K₂CuAs (Cmcm) was studied in r2SCAN+rVV10, where its crystal density equals 3.32 g/cm3, its E_compound − E_competing phases equals -27 meV atom⁻¹ and its E_coh per atom equals 2.70 eV per atom.

(NH₄)₂MnCl₆ (I4/m) was studied in r2SCAN+rVV10, where its crystal density equals 2.24 g/cm3, its E_compound − E_competing phases equals -45 meV atom⁻¹ and its E_coh per atom equals 3.22 eV per atom.

AgHgSBr (P2/m) was studied in r²SCAN, where its crystal density equals 6.62 g/cm3, its E_compound − E_competing phases equals -30 meV atom⁻¹ and its E_coh per atom equals 2.29 eV per atom. As measured, AgHgSBr (orthorhombic) has a density of 6.59 g/cm³ (X-ray density).

LiVRe₂O₆ (R3) was studied in r2SCAN+U, where its crystal density equals 8.47 g/cm3 and its E_compound − E_competing phases equals 121 meV atom⁻¹.

Within GGA-PBEsol, ordered Na₀.₂₅Li₀.₇₅ (Fm-3m) is found to have a crystal density of 0.747 g/cm3, a nearest-neighbor distance averaged over all atoms of 3.162 angstrom, an a-axis length of 7.303 angstrom, a mean nearest-neighbour (NN) distance of lithium for a coordination number of 8 of 3.162 angstrom and a mean nearest-neighbour (NN) distance of sodium for a coordination number of 8 of 3.162 angstrom.

La₂Au₂Cd (P4/mbm) was studied in r²SCAN, where its crystal density equals 9.77 g/cm3, its E_compound − E_competing phases equals -5 meV atom⁻¹, its E_coh per atom equals 3.96 eV per atom and its DOS(EF) equals 0.81 per eV per atom.

Th₅Si₄Te₃ (R3m) was studied in r²SCAN, where its crystal density equals 8.66 g/cm3, its E_coh per atom equals 5.63 eV per atom and its DOS(EF) equals 0.41 per eV per atom.

CsKPdSe₂ (Pmmn) was studied in r2SCAN+rVV10, where its crystal density equals 5.00 g/cm3, its E_compound − E_competing phases equals 4 meV atom⁻¹ and its E_coh per atom equals 3.37 eV per atom.

Within r²SCAN, Ba₂RhH₅ (I4mm) is found to have a crystal density of 4.90 g/cm3 and an E_coh per atom of 3.29 eV per atom.

Ni₂BeSi (Imma) was studied in r²SCAN, where its crystal density equals 6.52 g/cm3, its E_coh per atom equals 4.93 eV per atom and its DOS(EF) equals 0.466 per eV per atom.

Within GGA-PBE, LiCaSi₂ (Pnma) is found to have a crystal density of 2.13 g/cm3, an E_compound − E_competing phases of -15 meV atom⁻¹, an E_coh per atom of 3.57 eV per atom and a DOS(EF) of 0.36 per eV per atom.

NiMnO3 (Cmcm) was studied in r2SCAN+rVV10, where its crystal density equals 5.50 g/cm3, its E_compound − E_competing phases equals 255 meV atom⁻¹, its E_coh per atom equals 4.93 eV per atom and its DOS(EF) equals 0.25 per eV per atom.

Cs₃InP₂ (C2/m) was studied in r2SCAN+rVV10, where its crystal density equals 3.59 g/cm3, its E_compound − E_competing phases equals 89 meV atom⁻¹ and its E_coh per atom equals 2.47 eV per atom.

KCl₄ (I4₁/amd) was studied in r2SCAN+rVV10, where its crystal density equals 2.10 g/cm3, its E_coh per atom equals 2.18 eV per atom and its DOS(EF) equals 0.114 per eV per atom.

Within r²SCAN, KPtTl (Pnma) is found to have a crystal density of 8.06 g/cm3, an E_compound − E_competing phases of 3 meV atom⁻¹ and a DOS(EF) of 0.23 per eV per atom.

Within GGA-PBEsol, burnt lime (-1.5% [001] uniaxial strain) is found to have a crystal density of 3.466 g/cm3, a nearest-neighbor distance averaged over all atoms of 2.348 angstrom, a d_min(Ca–first shell) of 2.348 angstrom, a d_max from Ca to its first coordination shell of 2.392 angstrom and a mean ε_trans of 0.320 %. In the lab, unstrained CaO (Fm-3m) shows a density of 3.32 g/cm³ (theoretical density).

Within r2SCAN+rVV10, Br₃Cl (Pmmn) is found to have a crystal density of 3.88 g/cm3, an E_compound − E_competing phases of -5 meV atom⁻¹ and an E_coh per atom of 1.51 eV per atom.

Within r2SCAN+U, BaPbLaFeO₆ (P1) is found to have a crystal density of 7.57 g/cm3 and an E_compound − E_competing phases of 58 meV atom⁻¹.

Hf2N2S (P-3m1) was studied in r²SCAN, where its crystal density equals 9.74 g/cm3, its E_compound − E_competing phases equals 15 meV atom⁻¹ and its E_coh per atom equals 7.07 eV per atom.

Fr₂SnAs₂ (Ibam) was studied in r2SCAN+rVV10, where its crystal density equals 5.83 g/cm3 and its E_compound − E_competing phases equals -54 meV atom⁻¹.

potassium lutetium sulfide (R-3m) was studied in GGA-PBEsol, where its crystal density equals 4.810 g/cm3, its nearest-neighbor distance averaged over all atoms equals 2.797 angstrom, its a-axis length equals 3.912 angstrom, its c lattice constant equals 21.74 angstrom and its average nearest-neighbor distance at the 6-coordinate Lu site equals 2.685 angstrom. When it is measured, a = 3.949 Å (X-ray diffraction).

Within r²SCAN, LiBaSb (P-62m) is found to have a crystal density of 4.53 g/cm3, an E_compound − E_competing phases of 66 meV atom⁻¹ and an E_coh per atom of 3.14 eV per atom.

MoCoAgCu (F-43m) was studied in GGA-PBEsol, where its crystal density equals 10.23 g/cm3, its nearest-neighbor distance averaged over all atoms equals 2.581 angstrom, its a-axis length equals 5.961 angstrom and its average nearest-neighbor distance at the 12-coordinate Ag site equals 2.714 angstrom.

Within r2SCAN+rVV10, Ca6Rh (P-31m) is found to have a crystal density of 2.19 g/cm3, an E_compound − E_competing phases of 10 meV atom⁻¹, an E_coh per atom of 2.89 eV per atom and a DOS(EF) of 0.66 per eV per atom.

Within r²SCAN, AgI (Fm-3m) is found to have a crystal density of 6.793 g/cm3, a nearest-neighbor distance averaged over all atoms of 3.061 angstrom, an a-axis length of 6.123 angstrom and an average nearest-neighbor distance at the 6-coordinate I site of 3.061 angstrom. As measured, AgI (iodyrite, P63mc) has a density of 5.7 g/cm³ (calculated from X-ray cell).

ScPt₂Sn (Fm-3m) was studied in r²SCAN, where its crystal density equals 12.93 g/cm3, its nearest-neighbor distance averaged over all atoms equals 2.848 angstrom, its a-axis length equals 6.577 angstrom and its average nearest-neighbor distance at the 8-coordinate Sn site equals 2.848 angstrom. When it is measured, a = 6.514 Å (diffraction).

Within r²SCAN, Cs₂RhH₅ (P4₂nm) is found to have a crystal density of 3.32 g/cm3 and an E_coh per atom of 2.56 eV per atom.

PbYCl5 (P212121) was studied in r2SCAN+rVV10, where its crystal density equals 4.16 g/cm3 and its E_coh per atom equals 4.16 eV per atom.

PtBeSi (Pnma) was studied in r²SCAN, where its crystal density equals 9.73 g/cm3, its E_coh per atom equals 5.27 eV per atom and its DOS(EF) equals 0.166 per eV per atom.

Y₂PF₂ (R-3m) was studied in r2SCAN+rVV10, where its crystal density equals 4.60 g/cm3, its E_compound − E_competing phases equals 263 meV atom⁻¹, its E_coh per atom equals 5.72 eV per atom and its DOS(EF) equals 0.30 per eV per atom.

BaMg₃TiN₄ (I4₁/a) was studied in r²SCAN, where its crystal density equals 4.15 g/cm3, its E_compound − E_competing phases equals -44 meV atom⁻¹ and its E_coh per atom equals 4.68 eV per atom.

KCaMnO₄ (Fdd2) was studied in r2SCAN+U, where its crystal density equals 3.13 g/cm3 and its E_compound − E_competing phases equals 38 meV atom⁻¹.